Calculated properties

- Cr1 Mo2 W3 (Cmmm, orthorhombic): DFT (r2SCAN) magnitude of the Cr spin magnetic moment with spin-orbit coupling 0.31 Bohr magnetons, net spin moment μS from a spin-orbit calculation 0.22 μB per formula unit
- Co4 Nb1 Pt1 (F-43m, cubic): DFT (r2SCAN) magnetization M 1.10 μB per atom
- Cu1 Mg3 Pd1 Y3 Zn1 (P-6, hexagonal): DFT (r2SCAN) plasma frequency along the a axis 3.1 eV, ħω_p,c 4.7 eV
- Hf6 In2 Mn1 (P-62m, hexagonal): DFT (r2SCAN) (remark: metallic, and in good metals electrons carry most of the heat) B/G 1.88, speed of sound (longitudinal) 3.89 km s⁻¹, transverse sound velocity 2.17 km s⁻¹, average acoustic velocity 2.42 km s⁻¹, characteristic Debye temperature Θ 260 K, amorphous limit of the lattice thermal conductivity 0.60 W/m-K
- In9 Mg2 Sr1 (P4/mmm, tetragonal): DFT (r2SCAN) real part of the dielectric function at 633 nm -33, ε2 at 633 nm 16
- Ga3 Ge2 In3 Zn1 (P-62m, hexagonal): DFT (r2SCAN) plasma frequency 6.63 eV, root-mean-square Fermi velocity 9.69 ×10⁵ m/s, ρ·λ 11.7 ×10⁻¹⁶ Ω m², ħω_p,min 6.56 eV, highest plasma frequency ωp in any direction 6.76 eV, resistivity × MFP along the best axis 11.3 ×10⁻¹⁶ Ω m²
- pyrochlore yttrium dititanate: DFT (r2SCAN) distance to the convex hull 9 meV per atom, cohesion energy 7.05 eV/atom, crystallographic density Dx 4.98 g/cm³; vs experiment: density = 5030 kg/m³
- Ca1 P2 U1 (R-3m, rhombohedral): DFT (r2SCAN) Bader volume averaged over Ca sites 13.9 Å³, Bader volume averaged over U sites 20.8 Å³, Bader volume averaged over P sites 30.8 Å³
- F1 La1 O4 Ru1 (C2/m, monoclinic): DFT (r2SCAN) modulus of the ruthenium nuclear quadrupole coupling e²Qq/h 13.0 MHz, highest ν_NQR(Ru) 3.50 MHz, fluorine electric field gradient (Vzz) 2.02 ×10²¹ V/m², EFG asymmetry parameter η at the F site 0.65
- Ce1 Ru1 Si1 (P4/nmm, tetragonal): DFT (r2SCAN) avg. Bader charge (Ce) 1.24 e, avg. Bader charge (Ru) -0.97 e, avg. Bader charge (Si) -0.28 e
- Ba1 O7 Sn2 Zn2 (I4/mmm, tetragonal): DFT (r2SCAN) B/G 2.12, speed of sound (longitudinal) 6.21 km s⁻¹, transverse sound velocity 3.34 km s⁻¹, average acoustic velocity 3.73 km s⁻¹, characteristic Debye temperature Θ 480 K, amorphous limit of the lattice thermal conductivity 1.3 W/m-K
- Al1 N7 O2 Ra1 Si5 (P1, triclinic): r²SCAN shifted to the HSE06 gap E_onset (direct absorption, α = 1/μm) 5.92 eV, calculated onset energy in excess of the band gap Eg 0.79 eV, E_onset (direct absorption, α = 10/μm) 6.34 eV, direct absorption coefficient at 589 nm 0.00 per μm, ideal solar cell efficiency for a 0.5 μm thick absorber with direct absorption only 0.0 %
- Cs4PbGe3Cl12 (Im-3m): r²SCAN+rVV10 heat of formation -1.63 eV/atom
- 2H-BaNiO3 (P63/mmc), interstitial Ni, in the growth that favours it most: r²SCAN with HSE06 band edges ΔEf(q = +2) with the Fermi energy at the VBM -2.27 eV, ΔEf(q = +1) with the Fermi energy at the VBM -0.32 eV, ΔEf(q = -1) with the Fermi energy at the VBM 4.32 eV, ΔEf(q = -2) with the Fermi energy at the VBM 7.20 eV
- wurtzite-stannite Li2CdGeS4, structure from r2SCAN relaxation: DD-r²SCANH with spin-orbit coupling calculated bandgap energy 4.21 eV; vs experiment: band gap = 3.05 eV (powder, diffuse reflectance)
- amorphous SiNO (atomic ratio Si:N:O = 36.4:18.2:45.5), tellurium dopant on a silicon site (Te_Si), average over sites: hybrid DFT (HSE06) (remark: this method failed its lab check in oxides; a learned potential made the glass; HSE06 spreads holes too much in silica) (0/-) charge transition level above the VBM 3.81 eV, (0/-) charge transition level below the CBM 1.64 eV